First-principles data

We ran DFT-LDA on cubic LiZrRhSi (space group F-43m) (remark: without LO-TO splitting) and found that its top zone-centre optical mode is 432 cm-1.
We ran r2SCAN meta-GGA on monoclinic Ti6C5 (space group C2/m) and found that its avg. Bader charge (Ti) is 1.62 e and its avg. Bader charge (C) is -1.94 e.
When a Pd-for-Cu substitution (PdCu) (site 4 of 6) in tetragonal Cu15In4 (space group P4/mmm) (3.33% Pd doping) is calculated with r2SCAN meta-GGA, the density of states within about 0.4 eV of the Fermi energy is 0.304 states/eV per atom.
When RbGd2CuSe4 (space group Cmcm) is calculated with r²SCAN+rVV10, the B_0 is 50 GPa.
We ran r2SCAN meta-GGA on TiNb3Se2 (space group C2/m) and found that its E_f is -0.75 eV/atom.
We ran r²SCAN+rVV10 shifted to the HSE06 gap on triclinic CsVH2Br8 (space group P-1) and found that its real part of the refractive index at 589 nm with the electric field 37° off the a axis is 2.23, its refractive index at 589 nm in a direction 46° from the b axis is 2.38 and its refractive index approximately perpendicular to (001) at a wavelength of 589 nm is 2.77.
Measurements on Sm2O3 (Ia-3) find a bulk modulus of 149 GPa (powder, equation of state). When cubic Sm2O3 (space group Ia-3) is calculated with r2SCAN meta-GGA (remark: 4f levels left out), the band-gap shift per unit pressure is 25.0 meV/GPa, the calculated band gap volume deformation potential is -3.54 eV, the calculated derivative of the smallest direct gap with respect to ln V is -3.82 eV and the modulus of hydrostatic compression is 142 GPa.
When PuB4 (space group P4/mbm) is calculated with r2SCAN meta-GGA, the E_f is -0.60 eV/atom.
When N on Se's site in ZnRh2Se4 (space group Fd-3m) is calculated with r²SCAN with HSE06 band edges, the (1+/0) CTL above the VBM is 0.56 eV, the (1+/0) CTL below the CBM is 0.77 eV, the (0/1−) CTL above the VBM is 0.60 eV and the (0/1−) CTL below the CBM is 0.73 eV.
We ran r2SCAN meta-GGA on orthorhombic PdPtB (space group Fdd2) and found that its hyperbolic window width is 0.00 eV and its mean imaginary part of the interband dielectric function from 800 to 2500 nm is 35.
We ran r2SCAN meta-GGA on rhombohedral Ba4La2Ti3Nb2O18 (space group R-3m) and found that its modulus of the niobium nuclear quadrupole coupling e²Qq/h is 72.8 MHz and its highest-frequency Nb NQR line is 12.1 MHz.
When Rb3TaO4 (space group Pnma) is calculated with r2SCAN meta-GGA, the avg. Bader charge (Rb) is 0.85 e, the avg. Bader charge (Ta) is 2.70 e and the avg. Bader charge (O) is -1.31 e.
We ran r2SCAN meta-GGA on trigonal Cd3Sb2 (space group P-3m1) (lattice fixed to that of In3Sb2) and found that its average nearest-neighbor distance ⟨d_NN⟩ is 3.054 Å and its average distance from the Cd site to its first coordination shell is 3.143 Å.
We ran HSE06 hybrid DFT on the (100) surface of KAg2SbSe4 (space group I-42m) (7.0 Å film) (remark: doubtful: the cells may differ in a second way, such as a distortion that only some of them made, so their differences needn't come from the stated change) and found that its calculated minimum vertical band gap is 1.927 eV.
We ran r2SCAN meta-GGA on monoclinic Pt15B16As (space group Cm) (spin-restricted) and found that its density is 13.87 g/cm^3, its energy of cohesion is 5.97 eV/atom and its D(E_F) is 0.184 per eV per atom.
When BaHfN2 (space group P4/nmm) is calculated with r2SCAN meta-GGA, the wavenumber of the lowest-lying optical phonon at the Brillouin zone centre (negative if imaginary) is 70.99 cm-1, the average electronic part of the relative permittivity is 6.490 and the direction-averaged n(0) is 2.548.
We ran r2SCAN meta-GGA on Nb3In (space group Cmcm) and found that its DOS(E_F) is 0.58 per eV per atom.
When rhombohedral Ag8BiSe6 (space group R-3) is calculated with r2SCAN meta-GGA, the lightness in the CIE L*a*b* color space is 68, the colour parameter a* is 0.00, the CIELAB yellow-blue coordinate b* is -4 and the C*_ab is 4.
When orthorhombic C15H11NS (space group Cmc21) is calculated with r²SCAN+rVV10, the stiffness matrix element C11 is 32.2 GPa, the stiffness matrix element C12 is 8.6 GPa, the stiffness matrix element C13 is 4.6 GPa, the stiffness matrix element C22 is 18.4 GPa, the stiffness matrix element C23 is 7.7 GPa and the stiffness matrix element C33 is 17.7 GPa.
We ran DFT (PBEsol) on orthorhombic CaZnVO4 (space group Imma) and found that its density of states within about 0.4 eV of the Fermi energy is 0.325 states/eV per atom, its spin polarization ratio near the Fermi energy is 74.71 %, its isotropic shear modulus μ (Hill approximation) is 41.74 GPa, its E_VRH is 109.3 GPa, its ω_max(Γ) of the simulation cell is 671.5 cm-1 and its maximum local spin moment is 0.718 Bohr magnetons.
We ran DFT (PBEsol) on the monoclinic Zr4N5 (001) surface (space group C2/m) and found that its vacuum work function is 3.65 eV.
When trigonal CsRbNbF6 (space group P-31c) is calculated with HSE06 hybrid DFT, the calculated band gap is 2.49 eV.
When pyrite PtN2 (+2.4% equibiaxial strain in (001)) is calculated with TASK, the calculated minimum vertical band gap is 1.149 eV.
We ran r²SCAN with spin–orbit coupling on Ta2Sb2S7 (space group Imm2) and found that its valence-band spin splitting is 27 meV, its spin-orbit-induced spin splitting in the conduction band is 0.00 meV and its k-linear conduction-band spin-splitting coefficient is 0.12 eV Å.
We ran r²SCAN+rVV10 on orthorhombic Cs2HfTe3 (space group Cmcm) and found that its E_f is -1.23 eV/atom.
When cubic TiPd2Zn (space group Fm-3m) is calculated with r2SCAN meta-GGA, the DOS(E_F) is 0.66 per eV per atom.
When trigonal BiNiNpO6 (space group P-31c) is calculated with HSE06 hybrid DFT, the calculated band gap is 1.79 eV.
When orthorhombic Hf2Be2Tl (space group Cmmm) is calculated with r2SCAN meta-GGA, the position of the reflectivity dip is 560 nm and the R at the reflectance dip is 47 %.
We ran r²SCAN+rVV10 on triclinic C12H12Br2CdN2O2 (space group P-1) and found that its C 2p orbital occupancy per atom is 2.7, its occupied C 2p band center relative to the valence band maximum is -5.10 eV, its O 2p orbital occupancy per atom is 4.4, its occupied O 2p band center relative to the valence band maximum is -4.75 eV, its Br 4p orbital occupancy per atom is 5.6 and its occupied Br 4p band center relative to the valence band maximum is -1.13 eV.
We ran r2SCAN meta-GGA on tetragonal ZrTi2Fe3 (space group P4/mmm) and found that its mean Bader atomic volume of zirconium is 14.4 Å3, its mean Bader atomic volume of titanium is 10.5 Å3 and its mean Bader atomic volume of iron is 17.5 Å3.
We ran r²SCAN+U on MgMnO3 ilmenite and found that its μ_0M is 0.72 T.
We ran r²SCAN+rVV10 with HSE06 band edges on WS2/In2Se3-up bilayer (remark: this method failed a lab check: barrier for holes) and found that its valence band discontinuity ΔE_v (positive if higher in In2Se3-up) is -0.909 eV.